DFT results

- WOI<sub>4</sub> (I4/m, no. 87): r2SCAN calculated band gap 0.0 eV
- Mg<sub>2</sub>Cd<sub>3</sub>Se<sub>2</sub>Te<sub>3</sub> (Cm, no. 8), Br<sub>Te</sub> (site 2 of 3), sublattice concentration 1/9: WC (remark: doubtful: it includes the strain energy of another functional's geometry) substitution energy 0.4 eV
- NiPtF<sub>6</sub> (R-3, no. 148): PBEsol volume 12 Å³/atom; vs measured: volume = 12.00 Å³/atom (diffraction)
- Ac<sub>2</sub>BiIrO<sub>8</sub> (P-1, no. 2): r2SCAN mean spins with what they induce (Ir) 2 μB
- CaCo<sub>2</sub>SiGe (Fmm2, no. 42): HSE06 volume 15 Å³/atom
- MgBeC4 (Cmmm): r2SCAN lowest optical phonon at the zone centre (negative if imaginary) -381.8 cm⁻¹, mean electronic relative permittivity 4.660, long-wavelength refractive index (mean over directions) 2.159
- CdIn<sub>2</sub>SiAs<sub>4</sub> (I-42m, no. 121), (001) surface plane, outermost layer a half layer of In, subsurface 2 As, from the bulk band edges: HSE06 surface electron affinity 4.0 eV
- C<sub>5</sub>H<sub>8</sub>N<sub>2</sub>O (P-1, no. 2): HSE06 calculated band gap 6.5 eV
- TiRuSi (Pnma, no. 62), (010) surface plane, 3.9 Å slab: HSE06 (remark: doubtful: it includes the strain energy of another functional's geometry) surface energy 2.4 J/m2
- Cs<sub>6</sub>ZnCl<sub>8</sub> (R-3, no. 148): r2SCAN+rVV10 hole mass (in the ab plane) 10 m_e, hole mass (along c) 11 m_e
- CoSi (P2<sub>1</sub>3, no. 198), fixed VSi cell: PBEsol shear modulus (Hill average) 52.25 GPa, Young's modulus (Hill average) 92.86 GPa, elastic constant C11 69.05 GPa, elastic constant C12 3.45 GPa, elastic constant C44 71.38 GPa, Poisson's ratio (Hill average) -0.111; vs measured: unstrained CoSi (P213): C11 = 345.3 GPa (single crystal, 300 K), C12 = 131.3 GPa (single crystal, 300 K), C44 = 115.9 GPa (single crystal, 300 K)
- Sr<sub>5</sub>Te<sub>2</sub>S<sub>3</sub> (R-3m, no. 166): HSE06 calculated least direct gap 2.91 eV, calculated band gap with spin-orbit coupling 1.92 eV
- CsAg3TiSe4 (P-43m): r2SCAN+rVV10 mean electron mass 0.49 m_e
- AcCd<sub>2</sub>BiO<sub>6</sub> (R3, no. 146), 50% unlike-species pairs, R3 ordering: PBEsol energy relative to the R3 order with 71% unlike pairs -5.986 meV/atom
- GaAl<sub>2</sub>As<sub>2</sub>Sb (Imm2, no. 44), +1.2% biaxial strain parallel to (010): ωB97X calculated smallest direct gap 5.875 eV
- 6H-PbI<sub>2</sub>: evGW0@r2SCAN calculated band gap 3.4 eV; vs measured: PbI2 (P-3m1): band gap = 2.32 eV (298 K, direct)
- Y<sub>6</sub>Ni<sub>20</sub>P<sub>13</sub> (P-6, no. 174), (10-10) surface plane, outermost layer a half layer of Y, subsurface P: r2SCAN work function 3.8 eV
- YSc3(BO3)4 (R32): r2SCAN electron mass (in the ab plane) 12 m_e, electron mass (along c) 4.2 m_e
- K<sub>2</sub>SrSnTe<sub>4</sub> (I-42m, no. 121): r2SCAN+rVV10 mean Bader charge (K) 0.79 e, mean Bader charge (Sr) 1.49 e, mean Bader charge (Sn) 0.76 e, mean Bader charge (Te) -0.96 e
- NaV<sub>3</sub>Br<sub>8</sub> (R-3m, no. 166): HSE06 calculated least direct gap 0.50 eV
- Mn<sub>2</sub>GaO<sub>4</sub> (P4<sub>1</sub>22, no. 91): r2SCAN+U nearest neighbours (Mn–O) 1.94 Å, nearest neighbours (Ga–O) 1.95 Å
- Li<sub>13</sub>Mg<sub>3</sub>Pd<sub>5</sub>Ge<sub>5</sub>Te<sub>3</sub> (R3m, no. 160): r2SCAN+rVV10, from the optical spectrum plasma energy of the free electrons 3.73 eV
- Sc<sub>4</sub>CoNi<sub>2</sub>Rh (R-3m, no. 166): r2SCAN shear modulus 57.1 GPa, Young's modulus 146 GPa, Poisson ratio 0.28, density 5.96 g/cm³, hydrostatic bulk modulus 110 GPa, universal anisotropy index 0.02
- Zr<sub>4</sub>In<sub>2</sub>CO (P-3m1, no. 164): r2SCAN permittivity at 633 nm (ε1) 1.1, permittivity at 633 nm (ε2) 17